Simulation summary

wurtzite-stannite Li2CdGeS4
functional: HSE06
calculated energy gap: 3.5 eV
experiment: band gap = 3.1 eV

As1 Br1 Lu1 O1 in P-3m1
functional: r2SCAN
total magnetic moment per atom: 0.0 μB per atom

B1 C1 Li1 Ni1 in P4/nmm
functional: LDA
cell volume per atom: 10 Å³ per atom

Al1 Ga1 P2 in P3m1
functional: GFN1-xTB (tight binding)
lowest zone-center optical phonon frequency (negative if imaginary): 82.21 1/cm

Nb2 Pd1 S6 in C2/m
functional: r2SCAN+rVV10
spin polarization of the current (negative for minority spin): 0.0 %
vF (rms): 3.59 10⁵ m/s
smallest principal value of the plasma frequency tensor: 0.24 eV
ρλ: 71.2 10⁻¹⁶ Ω m²
ρλ along the best axis: 28.3 10⁻¹⁶ Ω m²
ωp,max: 2.67 eV

hexagonal InGaO3 in P63/mmc, +0.8% uniaxial strain along [0001]
functional: PBEsol
lowest zone-center optical phonon frequency (negative if imaginary): 81.69 1/cm
orientation-averaged phonon thermal conductivity at room temperature: 21.41 W/(m K)
basal-plane (⊥ c) lattice thermal conductivity at room temperature: 22.56 W/(m K)
lattice thermal conductivity parallel to c (300 K): 19.09 W/(m K)
orientation-averaged phonon thermal conductivity at room temperature for isotopically pure material: 21.50 W/(m K)

cubic KSF, at 6 GPa
functional: PBEsol
cell volume per atom: 12 Å³ per atom
experiment: K2SiF6 (Fm-3m) at ambient pressure: volume = 14.99 Å³/atom (diffraction)

As4 Sn3 Y1 in R-3m
functional: r2SCAN
heat of formation: -0.4 eV/atom

rock salt strontium monotelluride, at 2 GPa
functional: GW (G₀W₀@PBE)
calculated lowest direct band-gap energy E_dir: 3.428 eV
experiment: SrTe (Fm-3m) at ambient pressure: smallest direct gap = 3.6 eV (optical spectroscopy)

K3Sc2V2F13 in I4/mmm
functional: r2SCAN+U
density: 3.43 g/cm^3
formation energy ΔEcp relative to the most competing phases: 40 meV per atom

Au2 Hf1 Sn1 in Fm-3m
functional: MS2
cell volume per atom: 19 Å³ per atom

γ-CuI in F-43m, neutral Cu-on-I antisite, 32-atom cell, Cu-rich
functional: AM05
remark: doubtful: it includes the strain energy of another functional's geometry
formation energy E_f: 3.5 eV

K1 Ni4 Sb2 in R-3m, compare: mixture
functional: PBE
DFT-PBE atomic volume: 19.65 Å³ per atom
formation energy (DFT-PBE): -0.226 eV/atom

potassium tetrachlorochromate(II) (K2CrCl4) in P4/mmm
functional: r2SCAN+rVV10
density: 2.24 g/cm^3
formation energy ΔEcp relative to the most competing phases: 26 meV per atom
crystal binding energy relative to isolated atoms: 3.48 eV/atom

bromine(I) chloride (BrCl) in C2/m
functional: r2SCAN+rVV10
heat of formation: -0.1 eV/atom

Cd1 O6 Te1 Ti1 in P21
functional: r2SCAN
density: 5.90 g/cm^3
crystal binding energy relative to isolated atoms: 4.65 eV/atom